PBEsol+DMFT run on Co4 Cu1 Ta1 (#216), +4.5% equibiaxial strain in (001) finished: electronic heat capacity coefficient γ = 39.048 mJ/(mol K²)
r2SCAN, quasi-harmonic to first order, at constant pressure, with the electrons' part, if any run on Cu2 Li3 Zn4 (#164) finished: heat capacity at constant pressure at 300 K by r2SCAN = 211.5 J/(mol K)
PBEsol+DMFT run on Al1 Co1 Rh1 Ru1 (#156) finished: electronic heat capacity coefficient γ = 38.764 mJ/(mol K²)
DFT-r2SCAN run on Au2 Ba2 Mg1 (#72) finished: energy above hull = 30 meV/atom, cohesive energy = 3.16 eV/atom, states at Fermi level = 0.51 per eV per atom, unenhanced Sommerfeld coefficient = 5.95 mJ/(mol K²), density = 6.87 g/cm³, formation energy with spin-orbit coupling = -0.643 eV/atom
PBEsol+DMFT run on Co2 Cu3 Ni1 (#156) finished: electronic heat capacity coefficient γ = 92.34 mJ/(mol K²)
r2SCAN+rVV10 run on orthorhombic germanium monosulfide (GeS) (#62) finished: volume at 300 K = 21.30 Å³/atom, density at 300 K = 4.08 g/cm³, static bulk modulus = 26 GPa, bulk modulus at 0 K = 26 GPa, bulk modulus at 300 K = 24 GPa, heat capacity at constant pressure at 300 K = 46.4 J/(mol K) [experimental value: volume = 20.48 Å³/atom (diffraction), density = 4.24 g/cm³ (orthorhombic, single crystal, calculated from X-ray cell), bulk modulus = 40.7 GPa (alpha-SnS type), heat capacity = 47.4 J/(mol K) (298 K)]
DFT-r2SCAN run on La3Pd3Al8 (C2/m) finished: energy above hull = 82 meV/atom, cohesive energy = 4.45 eV/atom, states at Fermi level = 0.41 per eV per atom, unenhanced Sommerfeld coefficient = 13.6 mJ/(mol K²), density = 5.66 g/cm³
r2SCAN, harmonic, at constant volume run on La7Y24GaO48 (R-3), element: Ga finished: harmonic heat capacity at 298 K by r2SCAN = 1640 J/(mol K)
DFT-r2SCAN run on Cu1 Li3 S6 U2 (#2) finished: energy above hull = 43 meV/atom, cohesive energy = 4.61 eV/atom, states at Fermi level = 0.18 per eV per atom, unenhanced Sommerfeld coefficient = 4.9 mJ/(mol K²), density = 5.08 g/cm³, formation energy with spin-orbit coupling = -1.506 eV/atom
DFT-PBEsol run on ZrNi2Si2 (I4/mmm), at 7.5 GPa finished: lowest optical phonon at the zone centre (negative if imaginary) = 186.3 cm⁻¹, mean linear thermal expansion coefficient at 300 K = 7.034 10⁻⁶/K, mean Grüneisen parameter at 300 K = 1.643, heat capacity at constant pressure at 300 K = 109.40 J/(mol K), entropy at 298.15 K = 117.35 J/(mol K)
DFT-r2SCAN run on D019 MoRh3 finished: vibrational entropy (50 K) = 6.0 J/(mol K), vibrational entropy (100 K) = 32.4 J/(mol K), vibrational entropy (200 K) = 84.0 J/(mol K), vibrational entropy (298 K) = 120.0 J/(mol K), vibrational entropy (600 K) = 187.6 J/(mol K), vibrational entropy (1000 K) = 238.0 J/(mol K)
r2SCAN+rVV10 run on Be1 Br4 Tl2 (#11) finished: isochoric heat capacity (50 K) = 103.6 J/(mol K), isochoric heat capacity (100 K) = 134.4 J/(mol K), isochoric heat capacity (200 K) = 155.4 J/(mol K), isochoric heat capacity (298 K) = 163.8 J/(mol K), isochoric heat capacity (600 K) = 171.5 J/(mol K), isochoric heat capacity (1000 K) = 173.6 J/(mol K)
DFT-r2SCAN run on Co3 Pt1 Sc4 (#47) finished: energy above hull = 9 meV/atom, cohesive energy = 5.08 eV/atom, states at Fermi level = 0.34 per eV per atom, unenhanced Sommerfeld coefficient = 6.48 mJ/(mol K²), density = 7.09 g/cm³, formation energy with spin-orbit coupling = -0.578 eV/atom
DFT-r2SCAN run on Ba1 In1 Sn6 (#38) finished: energy above hull = 118 meV/atom, cohesive energy = 3.16 eV/atom, states at Fermi level = 0.44 per eV per atom, unenhanced Sommerfeld coefficient = 8.24 mJ/(mol K²), density = 6.58 g/cm³, formation energy with spin-orbit coupling = -0.158 eV/atom
r2SCAN+rVV10 run on germanium arsenide (GeAs) (#160) finished: vibrational entropy (50 K) = 9.6 J/(mol K), vibrational entropy (100 K) = 24.8 J/(mol K), vibrational entropy (200 K) = 50.2 J/(mol K), vibrational entropy (298 K) = 68.0 J/(mol K), vibrational entropy (600 K) = 101.6 J/(mol K), vibrational entropy (1000 K) = 126.8 J/(mol K)
DFT-r2SCAN run on Hf2Ni2Cu (P4/mbm) finished: energy above hull = 69 meV/atom, cohesive energy = 5.54 eV/atom, states at Fermi level = 0.63 per eV per atom, unenhanced Sommerfeld coefficient = 7.40 mJ/(mol K²), density = 11.72 g/cm³, formation energy with spin-orbit coupling = -0.363 eV/atom
DFT-r2SCAN run on Cu-substituted Ag9In4 (7 of 36 Ag sites) finished: volume change on forming from the elements = -6.86 %, heat of formation = -0.0373 eV/atom, energy above competing phases = 0.016 eV/atom
DFT-r2SCAN run on Ag1 Co4 Zr1 (#216) finished: energy above hull = 80 meV/atom, cohesive energy = 4.66 eV/atom, states at Fermi level = 1.01 per eV per atom, unenhanced Sommerfeld coefficient = 14.28 mJ/(mol K²), density = 8.95 g/cm³
DFT-r2SCAN run on F6 K1 Pd1 (#166) finished: energy above hull = 0.0 meV/atom, cohesive energy = 3.06 eV/atom, states at Fermi level = 0.48 per eV per atom, unenhanced Sommerfeld coefficient = 9.04 mJ/(mol K²), density = 3.72 g/cm³
PBEsol+DMFT run on Co3AlCu3 (Imm2) finished: electronic heat capacity coefficient γ = 92.19 mJ/(mol K²)
PBEsol+DMFT run on nickel disulfide (NiS2), (100) thin film, roughly 9 Å in thickness, outermost S sites occupied by O finished: electronic heat capacity coefficient γ = 10.431 mJ/(mol K²)
PBEsol+DMFT run on Co1 Cu2 Ti4 (#166) finished: electronic heat capacity coefficient γ = 18.669 mJ/(mol K²)
DFT-r2SCAN run on Cr1 Fe1 Zr1 (#38) finished: energy above hull = 119 meV/atom, cohesive energy = 4.59 eV/atom, states at Fermi level = 0.75 per eV per atom, unenhanced Sommerfeld coefficient = 5.31 mJ/(mol K²), density = 7.11 g/cm³
DFT-r2SCAN run on C1 V3 (#62) finished: energy above hull = 54 meV/atom, cohesive energy = 5.78 eV/atom, states at Fermi level = 0.80 per eV per atom, unenhanced Sommerfeld coefficient = 7.56 mJ/(mol K²), density = 6.29 g/cm³